{"compound": "Sr3Ni2O6 (strontium nickel oxide)", "space_group": "R-3c", "method": "r2SCAN+U", "incompressibility [GPa]": 128}
{"compound": "LiH", "space_group": "Fm-3m", "method": "r2SCAN", "frequency of the highest phonon mode [1/cm]": 1126, "highest zone-center longitudinal optical phonon frequency [1/cm]": 1125, "average phonon wavenumber [1/cm]": 617, "Debye characteristic temperature from the first moment of the phonon spectrum [K]": 1183, "widest gap in the phonon density of states [1/cm]": 73, "energy of zero-point lattice vibrations [meV atom⁻¹]": 114.7, "experiment": "zone-centre LO phonon = 1120 cm⁻¹ (natural Li, infrared reflectivity), Debye temperature = 953 K (0 to 300 K, calorimetric, 7LiH, average over temperature range)"}
{"compound": "Cs2La4Cu4S9", "space_group": "C2/m", "method": "r2SCAN+rVV10", "m*_DOS (electrons) [m₀]": 1.4, "effective conduction band density of states (300 K) [per cm³]": 4.2e+19, "CB1–CB2 separation [eV]": 1.06, "mh* [m₀]": 1.7, "m*_DOS,h [m₀]": 2.1, "effective density of states in the valence band at 300 K [per cm³]": 7.5e+19}
{"compound": "N3SO2F", "space_group": "Cc", "method": "HSE06", "theoretical Eg (direct) [eV]": 6.13}
{"compound": "Fe4CoSi (iron cobalt silicide)", "space_group": "P4/mmm", "method": "r2SCAN", "mass per unit volume [g/cm³]": 7.70, "energy above the lowest-energy combination of other phases [meV atom⁻¹]": 69, "cohesive energy of the solid [eV/atom]": 4.84, "DOS at EF [per eV per atom]": 0.52}
{"compound": "Sr3MgPtO6 (strontium magnesium platinum oxide)", "space_group": "R-3c", "system": "platinum vacancy", "method": "r2SCAN with HSE06 band edges", "no-phonon line energy for electron trapping by the defect in charge state -3 [eV]": 2.64, "lattice relaxation energy for electron capture by the -3 charge state [eV]": 0.93, "avg. phonon energy (e⁻ capture at q = -3) [meV]": 44, "lower limit on the Huang–Rhys factor for electron capture by a center of charge -3": 21.1, "classical barrier for electron capture by multiphonon emission at a center of charge -3 [eV]": 0.78, "peak photon energy emitted if electron capture by the -3 charge state is radiative [eV]": 1.71}
{"compound": "Cmcm Al2TiO5(011) on Fm-3m PbSe(111)", "method": "r2SCAN+rVV10 with HSE06 band edges", "valence band step from PbSe to Al2TiO5 [eV]": -3.51}
{"compound": "RbBiS2 (rubidium bismuth sulfide)", "space_group": "R3m", "method": "HSE06", "theoretical E_gap [eV]": 2.02, "experiment": "RbBiS2 (R-3m): band gap = 1.36 eV (300 K, thermal gap)"}